DFT results

At the DFT (r2SCAN) level, orthorhombic Au$_4$Al (Cmmm, no. 65) shows a plasma energy ħω_p of 7.37 eV, an RMS Fermi velocity of 12.0 ×10⁵ m/s, a product of resistivity and mean free path of 11.2 ×10⁻¹⁶ Ω m², a lowest Drude plasma frequency of 7.06 eV, a Drude plasma energy (maximum over directions) of 7.73 eV and a ρ × λ (best axis) of 10.9 ×10⁻¹⁶ Ω m². At the MACE-MPA-0 (machine-learned potential) level, monoclinic Pb$_3$Sn$_2$BeTe$_6$ (C2/m, no. 12) (remark: without LO-TO splitting) shows a top zone-centre optical mode of 477 cm^-1. At the PBEsol+SOC level, rhombohedral Fe$_3$Ag$_3$O$_4$ (R$\bar{3}$m, no. 166) (with the lattice vectors of Ag$_3$Au$_3$O$_4$) shows an average DOS within approximately ±0.2 eV of the Fermi level of 0.718 states/eV per atom, a maximum site-projected spin moment of 3.273 μ_B and a max. abs. orbital moment on a single atom of 0.107 μ_B. At the DFT (LDA) level, plattnerite (lead dioxide) ((100) in-plane biaxial strain of -2.4%) (remark: without LO-TO splitting) shows a top zone-centre optical mode of 640 cm^-1. When unstrained PbO2 (P42/mnm) is measured, the highest zone-centre phonon is 653 cm⁻¹ (Raman). According to DFT (r2SCAN), monoclinic HfTi$_3$Ni$_4$Ga$_2$Bi$_2$ (C2, no. 5) (remark: doubtful) has a m$_e$* of 0.74 m0. According to r²SCAN+rVV10, orthorhombic Ca$_2$MnTe$_3$ (Cmcm, no. 63) has a conduction-band density-of-states effective mass of 0.60 m0, an effective DOS N$_c$ (T = 300 K) of 1.2e+19 per cm³, an energy separation to the next conduction band of the same spin of 0.24 eV, a hole mass of 2.9 m0, a density of states effective mass of holes of 4.7 m0 and an effective DOS N$_v$ (T = 300 K) of 2.5e+20 per cm³. According to WC, hexagonal Hf$_2$ScN (P6$_3$/mmc, no. 194) (+2.4% [11$\bar{2}$0] uniaxial strain) has an average DOS within approximately ±0.2 eV of the Fermi level of 1.022 states/eV per atom. At the DFT (r2SCAN) level, a sheet of HfZrSn2Se8 shows a WF of 6.18 eV. According to DFT (r2SCAN), tetragonal Co$_4$Si (I4/m, no. 87) has a CIELAB lightness L* of 82, a CIELAB a* of -1, a yellowness (b*) of 3 and a chroma C* of 3. According to DFT (r2SCAN), orthorhombic YPd$_3$Au$_2$ (Cmmm, no. 65) has a plasma energy ħω_p of 4.75 eV, an RMS Fermi velocity of 7.22 ×10⁵ m/s, a product of resistivity and mean free path of 16.5 ×10⁻¹⁶ Ω m², a lowest Drude plasma frequency of 3.59 eV, a Drude plasma energy (maximum over directions) of 5.53 eV and a ρ × λ (best axis) of 12.0 ×10⁻¹⁶ Ω m². According to r²SCAN0, Zr2SSe3 (Pmn21) has a calculated bandgap energy of 2.11 eV. At the GW (G0W0@PBE) level, rhombohedral Pb$_4$CdS$_5$ (R$\bar{3}$m, no. 166) shows a calculated lowest direct bandgap of 0.760 eV.